Calculated properties

Crystal	Symmetry	System	Method	Remark	Result	expt.
FHHgO	Pmn2₁	-	r²SCAN+rVV10	-	static dielectric constant ε0 11.8	-
In₂KLa₅N₂	Pmma	-	PBE	-	total magnetic moment per atom 0.00 μB per atom	-
Ca₃PdSr	P4/mmm	wavelength: 633, thickness: 10	PBEsol, for the best-conducting or the mean polarisation	-	lowest plasmon resonance energy (max-conductivity or avg. polarization) 9.04 eV	-
CeMg₅Ru₄	P4/m	-	r²SCAN	-	density 6.63 g/cm3; energy relative to competing phases 157 meV/atom; atomization energy per atom 3.83 eV per atom; total DOS at the Fermi energy 0.51 per eV per atom	-
double perovskite Ca₂CrMoO₆	-	-	r²SCAN	-	site magnetic moment (max.) 2.23 μ_B; magnetic polarization J 0.21 T; absolute spin polarisation at the Fermi level 100 %; energy of the lowest non-ferromagnetic order relative to the ferromagnetic state 33 meV per magnetic atom	-
BrO₃Rb	R3m	(0001)-plane biaxial strain: +0.5%	HSE06@PBE	-	theoretical E_gap 5.29 eV	-
CIr₆Zr₂	Fm-3m	spin-restricted	r²SCAN	-	density 17.10 g/cm3; atomization energy per atom 7.52 eV per atom; total DOS at the Fermi energy 0.43 per eV per atom	-
GaP₂Sb	R3m	-	LDA	-	electronic DOS in a window of about ±0.2 eV centered on the Fermi energy 0.161 states/eV per atom; mean carrier speed at the Fermi energy 4.780 10⁵ m/s	-
F₆K₃Mo₂N	I4/mmm	-	r²SCAN	-	formation energy per atom -2.25 eV per atom	-
rhombohedral BN	-	two-dimensional (2D) nanosheet, thickness 1 layer	LDA	-	cleavage energy Ecl 0.16 J/m²	-
Au₃NaRb₂Sb₂	R-3m	-	HSE06	-	theoretical smallest direct gap 1.45 eV	-
AlBPSb	P3m1	pressure: 12 GPa	r²SCAN	-	theoretical Eg (direct) 1.779 eV	-
ClCsCu₂F₅	Cc	-	r²SCAN	-	site magnetic moment (max.) 1.00 μ_B; magnetic polarization J 0.00 T; energy of the lowest non-ferromagnetic order relative to the ferromagnetic state -49 meV per magnetic atom	-
Co₂Na₃O₅	C2/m	-	r²SCAN+U	-	density 4.53 g/cm3; energy relative to competing phases 37 meV/atom	-
CaAuP	P63/mmc	-	PBEsol with the coupling to phonons	-	electronic specific heat coefficient γ 1.17 mJ/(mol K²)	-
1T-PtSe₂	P-3m1	two-dimensional (2D) nanosheet, thickness of 2 layers	LDA	doubtful: it includes the strain energy of another functional's geometry	cleavage energy Ecl 0.52 J/m²	-
AlH₂In₃Te₄	P2/m	-	r²SCAN	-	density 4.90 g/cm3; energy relative to competing phases 60 meV/atom; atomization energy per atom 2.79 eV per atom	-
AgCu₂Pt	I-4m2	-	r²SCAN	-	mean atomic volume 14.0 Å³ per atom	-
As₂O₃	P1	-	r²SCAN+D4	-	density 3.88 g/cm3	As2O3 (amorphous): density 3.79 g/cm³
Mo₂NbO₆	Pc	-	r²SCAN+U	-	formation energy per atom -2.40 eV per atom	-
rock-salt SrSe	Fm-3m	at 8 GPa	GW (G0W0 from PBE)	-	theoretical Eg (direct) 3.654 eV	SrSe (NaCl structure, Fm-3m) at ambient pressure: smallest direct gap 4.47 eV (2 K, at X)
H₄Li₃Pt₃	Pmmm	-	r²SCAN	-	electrical resistivity of a square nanowire 8 nm wide at 300 K (r2SCAN) 5.0 μΩ cm	-
Be₃F₂O₂	Cmc2₁	-	r²SCAN+rVV10	-	density 2.86 g/cm3; atomization energy per atom 5.94 eV per atom	-
hcp K	-	-	PBEsol	-	mean atomic volume 71.1 Å³ per atom	K (Im-3m): volume 72.23 Å³/atom (78 K, diffraction)
full-Heusler Pd₂ScSn	-	-	r²SCAN	-	total magnetic moment per atom 0.00 μB per atom	-
RbHgBi	P63/mmc	-	r²SCAN	-	mean atomic volume 39.9 Å³ per atom	-
BaO₄Te	C2/c	-	diffusion Monte Carlo on cohesion (with LDA's fixed nodes)	-	atomisation energy per atom calculated with diffusion QMC 4.29 eV per atom	-
half-Heusler LiMgSb	F-43m	-	r²SCAN+rVV10	-	mean atomic volume 24.1 Å³ per atom	-
thortveitite-type Lu₂O₇Si₂	-	uniaxial strain ε = +1.2% along [100]	PBEsol	-	static dielectric constant ε0 9.0	-
AcCRh	P4₂/mmc	-	PBEsol	-	total magnetic moment per atom 0.00 μB per atom	-
HLiPd₂	I4/mmm	-	PBEsol	-	total magnetic moment per atom 0.00 μB per atom	-
ZrAu4	I4/m	-	r²SCAN	-	total magnetic moment per atom 0.00 μB per atom	-